Task: estimate the LAK result for cooperite (platinum(II) sulfide).
Answer: average volume per atom 19.4 Å^3/atom
Experimentally, PtS (P42/mmc) has a volume of 18.36 Å³/atom (diffraction).

Q: What does r²SCAN give for manganese thiogallate (MnGa$_{2}$S$_{4}$) (C2/c)?
A: The largest sphere-integrated spin magnetic moment is 4.36 μB.

Task: estimate the r²SCAN result for SrCaZn$_{2}$Cl$_{8}$ (I$\bar{4}$) ([001], [110] shear strain component = +5.4%) (remark: without LO-TO splitting).
Answer: maximum zone-center phonon frequency (no LO-TO splitting) 294 cm⁻¹

Task: estimate the r²SCAN result for Zr9Mo4O3 (P63/mmc) (remark: metallic, and in good metals electrons carry most of the heat).
Answer: bulk-to-shear modulus ratio 2.29, v$_{l}$ 5.88 km/s, sound velocity v$_{T}$ (shear mode) 3.09 km/s, average sound velocity 3.45 km/s, Θ$_{D}$ 398 K and κ$_{ph}$,min 1.0 W/m·K

Q: What does r²SCAN give for La$_{2}$RhSn$_{4}$ (Amm2)?
A: The G-modulus is 33.7 GPa, the E-modulus is 86.6 GPa, the Poisson ratio is 0.28, the ρ is 7.49 g/cm^3, the hydrostatic bulk modulus is 66.5 GPa and the universal anisotropy index A^U is 0.21.

Q: What does r²SCAN give for Sr$_{2}$Pt$_{2}$Zn (Immm)?
A: The average Bader volume of Sr is 19.3 Å³, the average Bader volume of Pt is 29.5 Å³ and the average Bader volume of Zn is 19.4 Å³.

Q: What does r²SCAN give for the CsB$_{2}$PO$_{6}$(102) surface (C2/c)?
A: The surface energy per unit area is 0.51 J m-2.

Q: What does r2SCAN+rVV10 give for tetragonal InGaP$_{2}$ (001) [zincblende (100)] on a cubic GaAs (100) substrate, coincidence cell 2?
A: The distance between the closest film and substrate atoms is 2.38 angstrom.

Q: What does r²SCAN give for Zr$_{4}$MnFe$_{3}$ (P4/mmm)?
A: The σ$_{abs}$/V for a small spherical nanoparticle in water at λ = 400–700 nm is 14 μm²/μm³ and the σ$_{abs}$/V for a small spherical nanoparticle in water at λ = 700–1350 nm is 6.6 μm²/μm³.

Task: estimate the HSE result for a vacancy on the Ga site (VGa) in Ga$_{40}$O$_{60}$ glass (at.%) (avg. over sites) (remark: this method failed its lab check; a learned potential made the glass).
Answer: effective electron–electron correlation energy U (charge state -2) -0.46 eV

Q: What does r²SCAN give for Nb$_{3}$W$_{2}$Mo$_{4}$ (P$\bar{3}$m1)?
A: The photon-energy span of the hyperbolic band is 0.00 eV, the C* (CIE L*C*h) is 3, the lightness L* is 81, the red–green coordinate a* is 3, the b* value is -1 and the lowest plasma energy ħω_p over all polarisations is 6.43 eV.

Q: What does r²SCAN give for K$_{2}$CeO$_{3}$ (C2/m)?
A: The distance to the convex hull is 0.0 meV/atom, the cohesive energy (E$_{coh}$) is 5.01 eV per atom and the ρ is 4.21 g/cm^3.